Simulation summary

When VMn4Ga3 in P4/mmm is calculated with r²SCAN, the ρλ along the worst axis is 42.2 ×10⁻¹⁶ Ω m² and the transport spin polarization is 80 %.
When YNi7O12 in Im-3 is calculated with r²SCAN, the Curie point is 431 K, the magnetic transition temperature (MFA) is 645 K, the paramagnetic Curie temperature θ_p is 391 K and the bandwidth of the spin-wave dispersion is 847 meV.
We ran r²SCAN on the (100) NbPt2Zn surface in P4/mmm (top layer NbZn, then 2 Pt) and found that its electron work function is 3.71 eV.
When a Bi2OS2(001)/InAs(100) junction is calculated with r2SCAN+rVV10, the interfacial work of separation is 0.37 J/m^2 and the minimum atom–atom distance between film and substrate is 2.84 Å.
We ran r²SCAN on Nb4WGe3 in I4/mcm and found that its average interband ε₂ between 800 and 2500 nm is 37.
When C16H15BrN2O in P-1 is calculated with r2SCAN+rVV10, the C 2p orbital occupancy per atom is 2.8, the DOS-weighted average of E − E_VBM over occupied C 2p states is -5.33 eV, the H 1s orbital occupancy per atom is 0.7, the DOS-weighted average of E − E_VBM over occupied H 1s states is -5.90 eV, the O 2p orbital occupancy per atom is 4.7 and the DOS-weighted average of E − E_VBM over occupied O 2p states is -3.48 eV.
We ran r²SCAN on Cu12Sb3AsS16 in Amm2 and found that its ρλ along the worst axis is 210 ×10⁻¹⁶ Ω m².
When SbOF3 in P2_1/c is calculated with r2SCAN+rVV10, the m_e* at 4° from c is 0.52 m₀, the b-axis electron effective mass is 0.68 m₀ and the effective mass of conduction electrons along a direction inclined 4° to the reciprocal lattice vector a* is 0.75 m₀.
When InGaSSe2 in Cc is calculated with GGA-PBEsol, the static k value is 8.7.
We ran r²SCAN on Zr4InGaC2 in P-6m2 and found that its DOS at E_F is 0.28 per eV per atom.
When CaAg2SiSe4 in I222 is calculated with r2SCANh, the computed minimum vertical gap between the valence and conduction bands is 1.55 eV, the computed band-gap energy (incl. SOC) is 1.02 eV, the D_calc is 5.08 g/cc and the E_hull (compound itself excluded from the hull) is 40 meV/atom.
When Hf2ZrFe4Si4 in Immm is calculated with r2SCAN + spin-orbit coupling, the iron orbital moment m_orb for S ∥ c is 0.064 μB.
We ran HSE06 + spin-orbit coupling on conduction electrons in Na2CdCl4 in Pbam and found that its thermoelectric power (TEP) at 600 K with doping of 1e+18 per cubic centimetre is -471 uV/K, its thermoelectric power (TEP) at 600 K with doping of 1e+19 per cubic centimetre is -276 uV/K and its thermoelectric power (TEP) at 600 K with doping of 1e+20 per cubic centimetre is -109 uV/K.
When a CaCO3(10-14)/ZnSiN2(010) junction is calculated with r2SCAN+rVV10, the interfacial work of separation is 1.17 J/m^2, the minimum atom–atom distance between film and substrate is 1.74 Å and the interface dipole potential is -1.34 eV.
We ran r²SCAN on Sc3Mg2Cu2 in Cmmm and found that its Sc 3d orbital occupancy per atom is 2.0, its normalized first moment of the occupied Sc 3d projected density of states about E_F is -1.35 eV, its Cu 3d orbital occupancy per atom is 9.7 and its normalized first moment of the occupied Cu 3d projected density of states about E_F is -3.50 eV.
We ran r²SCAN on Mn4VN5 in P4/nmm and found that its formation energy is -0.71 eV per atom.
We ran r2SCAN+U on V2O5 in P2_1/c and found that its volume is 13.4 Å³ per atom. Experiment gives V2O5 (Pmmn) a volume of 12.91 Å³/atom (diffraction).
We ran r²SCAN on BaSr2Sn3O9 in C2 and found that its average electron effective mass is 0.31 m₀.
We ran BLYP on LiScNiSi in F-43m (+2.4% equibiaxial strain in (001)) (remark: doubtful: the differences between the cells may be largely numerical noise or rounding) and found that its frequency of the lowest Γ-point optical mode (negative values denote imaginary frequencies) is 165.0 cm^-1.
When CsCe(SeO4)2 in P-3 is calculated with r²SCAN, the energy above the ground-state hull is 28 meV/atom, the crystal binding energy relative to isolated atoms is 4.37 eV per atom and the D_calc is 3.82 g/cc.
When RbAuZrTe3 in P2_1/m is calculated with r2SCAN + spin-orbit coupling, the r2SCAN band gap with spin-orbit coupling is 0.08 eV.
We ran r²SCAN on Li incorporated on the Mg sublattice complexed with a vacancy on the Mg sublattice in MgO and found that its lowest energy found at a separation of 4.21 Å relative to the nearest-neighbor pair (charge state -3) is -0.15 eV.
When YScAl4 in F-43m is calculated with r²SCAN, the Y 4d orbital occupancy per atom is 2.3, the normalized first moment of the occupied Y 4d projected density of states about E_F is -1.90 eV, the Sc 3d orbital occupancy per atom is 1.8, the normalized first moment of the occupied Sc 3d projected density of states about E_F is -1.34 eV, the Al 3p orbital occupancy per atom is 2.3 and the normalized first moment of the occupied Al 3p projected density of states about E_F is -3.22 eV.
When orthorhombic Zr7Ni10 in Cmce is calculated with r²SCAN, the NN Zr–Ni separation is 2.59 Å and the minimum Ni–Ni interatomic distance is 2.62 Å.
We ran r²SCAN on Ca2Rh3IrAs4 in P-4m2 and found that its CIE 1976 lightness is 76, its CIELAB a* is 5, its CIELAB yellow-blue coordinate b* is 8 and its CIELAB chroma C* is 9.
When Mg3Al2Si3O12 in Ia-3d is calculated with r²SCAN, the average electron effective mass is 0.42 m₀.
When Im-3m Mo(110) on P42/mnm ZnF2(100), fit 3 is calculated with r2SCAN+rVV10 (remark: this method failed a lab check: work of separation), the interfacial work of separation is 1.77 J/m^2.
We ran HSE on Ba2ZrF8 in Pnma and found that its computed band-gap energy is 8.47 eV.
We ran HSE06+BSE on MgAl2O4 spinel in Fd-3m (+2.4% strain along the [111] axis, no transverse cell relaxation) and found that its refractive index at 589 nm including excitonic effects is 1.786. Experiment gives unstrained MgAl2O4 (Fd-3m) a refractive index of 1.714 (at 589 nm).
When amorphous Zn35In26Si26Hf13 oxide is calculated with r2SCAN+rVV10 (remark: a learned potential made the glass; this method failed its lab check; its conductivities tend to be low), the Allen–Feldman κ at 600 K is 0.768 W m-1 K-1.
When a Dy/GaP(110) Schottky junction is calculated with r²SCAN, the γ_int is -2.97 J/m^2.
When a vacancy on the Ge sublattice in BeGeP2 in I-42d is calculated with r2SCAN with HSE06 band edges (remark: further charges may be stable), the (2+/1+) thermodynamic transition level above the valence band edge is 0.05 eV, the (2+/1+) thermodynamic transition level below the conduction band edge is 1.56 eV, the (1+/0) thermodynamic transition level above the valence band edge is 0.40 eV and the (1+/0) thermodynamic transition level below the conduction band edge is 1.21 eV.